First-principles data

We ran HSE06+SOC on lithium monophosphide (LiP) (space group #14) and found that its intrinsic σ/τ along the most conductive axis at 900 K is 0.0012 ×10¹⁸ per Ω m s, its undoped electrical conductivity normalised by relaxation time τ (second principal axis, 900 K) is 0.0011 ×10¹⁸ per Ω m s and its σ3/τ (undoped, 900 K) is 0.00042 ×10¹⁸ per Ω m s.
We ran r2SCAN+rVV10 on C₃H₅F₅N₂Ti (space group #2) and found that its average Bader volume of Ti is 6.5 Å^3, its average Bader volume of C is 9.9 Å^3, its average Bader volume of N is 13.7 Å^3, its average Bader volume of H is 4.0 Å^3 and its average Bader volume of F is 15.5 Å^3.
When TaNb₂B₂ (space group #127) is calculated with the Boltzmann equation for a metal (r2SCAN, scaled by Ziman's formula, with PBEsol's spin-orbit correction), the Ziman resistivity ρe-ph at T = 77 K (r²SCAN plus SOC correction, if any) is 0.77 μΩ-cm.
When cobalt monosilicide (CoSi) (space group #62) (ε = +1% along [010], all other strain components zero) is calculated with SevenNet-0 (machine-learned potential), the min. optical phonon freq. at Γ (imag. as negative) is 122.0 1/cm.
In the lab, unstrained MnAlGe (P4/nmm) shows a volume of 15.15 Å³/atom (diffraction). When C38-type manganese aluminum germanide (biaxially strained by +2% in the (110) plane) is calculated with MACE-MPA-0 (machine-learned potential), the mean atomic volume is 15.0 Å³/atom.
When CaIr₂Ge₂ (space group #139) is calculated with DFT (r2SCAN), the plasma frequency is 4.3 eV, the rms electron speed at EF is 0.72 ×10⁶ m/s, the total density of states at EF (spin up + spin down) is 0.25 per eV per atom, the electron-phonon coupling strength is 0.24, the electron-phonon coupling parameter for transport is 0.25 and the energy below which phonons contribute 50% of the transport coupling constant λtr is 14 meV.
We ran DFT (r2SCAN) on WPt₄Cu (space group #12) and found that its average Bader volume of W is 12.5 Å^3, its average Bader volume of Pt is 16.5 Å^3 and its average Bader volume of Cu is 10.1 Å^3.
We ran DFT (r2SCAN) on Ti₈C₃O₃N (space group #166) and found that its average Bader volume of Ti is 9.4 Å^3, its average Bader volume of C is 12.6 Å^3, its average Bader volume of O is 11.1 Å^3 and its average Bader volume of N is 11.0 Å^3.
We ran r2SCAN+U on MgZnNiTi₃O₉ (space group #143) and found that its net magnetic moment μ is 0.00 μ_B/atom.
When HfV₂S₄ (space group #74) is calculated with hybrid DFT (HSE06), the net magnetic moment μ is 0.00 μ_B/atom.
We ran hybrid DFT (HSE06) on Cs2KRhH6 (space group Fm-3m) and found that its bulk elastic modulus is 22 GPa.
We ran MACE-MPA-0 (machine-learned potential) on Fe₆GaGe₂ (space group #189) and found that its bulk elastic modulus is 153 GPa.
When Sr₂CuAu₄Ge₃ (space group #115) is calculated with DFT (r2SCAN), the size of the Cu NMR quadrupolar coupling CQ is 16.6 MHz and the highest NQR transition frequency for Cu is 8.30 MHz.
We ran r2SCAN+SOC on magnesium bromide (MgBr₂) (space group #164) and found that its magnitude of the valence-band spin splitting is 0.00 meV, its valence-band spin-splitting coefficient α is 0.00 eV Å, its conduction-band spin splitting is 0.00 meV and its conduction band spin splitting parameter αc is 0.00 eV Å.
We ran DFT (r2SCAN) on LiUN₂ (space group #141) and found that its main component Vzz of the EFG tensor at Li is 0.24 ×10²¹ V/m², its EFG asymmetry parameter η at the Li site is 0.00, its size of the Li NMR quadrupolar coupling CQ is 0.232 MHz, its highest NQR transition frequency for Li is 0.116 MHz, its main component Vzz of the EFG tensor at N is -1.83 ×10²¹ V/m² and its EFG asymmetry parameter η at the N site is 0.64.
When rhenium triboride (ReB₃) (space group #166) (biaxially strained by -1.5% in the (0001) plane) is calculated with DFT (PBEsol), the electronic DOS in a window of about ±0.2 eV centered on the Fermi energy is 0.304 states/eV per atom, the E_strain is 6.894 meV/atom and the average of the two in-plane principal stresses (tension taken as positive) is -8.297 GPa.